Calculated properties

Ag1 Se3 Sr1 Y1 in No. 11 / r2SCAN+rVV10 / energy of formation -1.76 eV per atom
Sc2PtAu6 in C2/m / DFT-r2SCAN / field gradient Vzz (Sc) 0.87 ×10²¹ V/m² / field gradient's asymmetry (Sc) 0.47 / quadrupole coupling size (Sc) 4.64 MHz / highest NQR line (Sc) 0.971 MHz
AlB2-type CrB2 in P6/mmm / optB86b-vdW / energy of formation -0.35 eV per atom [experiment: formation enthalpy = -119 kJ/mol, or -0.412 eV per atom (at 298 K, by solute-solvent drop calorimetry)]
Au4 Hf1 Pd4 in No. 139 / DFT-r2SCAN / shear modulus 52.6 GPa / Young's modulus 143 GPa / Poisson ratio 0.36 / density 15.6 g/cm³ / hydrostatic bulk modulus 168 GPa / universal anisotropy index 0.60
Cs1 Rb1 S2 Sn1 Te1 in No. 12 / r2SCAN+rVV10 / elastic constant (C11) 29.8 GPa / elastic constant (C12) 5.3 GPa / elastic constant (C13) 13.0 GPa / elastic constant (C22) 35.6 GPa / elastic constant (C23) 1.1 GPa / elastic constant (C33) 32.6 GPa
Na2Zn(SeO4)2·2H2O in P-1 / DFT-r2SCAN / elastic constant (C45) 0.5 GPa / elastic constant (C46) -0.8 GPa / elastic constant (C56) 2.4 GPa
In2 P2 Sr1 in No. 194, electron transport / HSE06 with spin–orbit coupling / highest power factor over relaxation time (300 K) 27 ×10¹⁰ W/(m K² s) / highest power factor over relaxation time (600 K) 66 ×10¹⁰ W/(m K² s) / highest power factor over relaxation time (900 K) 110 ×10¹⁰ W/(m K² s)
YNi2SbO6 in R3 / r2SCAN+U / rms displacement along one axis at 0 K (Y) 0.035 Å / rms displacement along one axis at 0 K (Ni) 0.039 Å / rms displacement along one axis at 0 K (Sb) 0.028 Å / rms displacement along one axis at 0 K (O) 0.053 Å
Ba1 Ca1 Ge1 in No. 62, 300 K / DFT-r2SCAN / lattice thermal conductivity within one 100 nm grain (a) 0.82 W/(m K) / lattice thermal conductivity within one 100 nm grain (b) 1.1 W/(m K) / lattice thermal conductivity within one 100 nm grain (c) 0.96 W/(m K)
Ba1 Pd1 in No. 225 / DFT-r2SCAN / energy of formation -0.46 eV per atom
Hf4Ir4BiSb3 in P-43m / DFT-r2SCAN / volume 21.1 Å³ per atom
Ba2 Cr1 Nb1 O6 in No. 194 / r2SCAN+U / energy above hull 0.0 meV/atom / density 6.35 g/cm³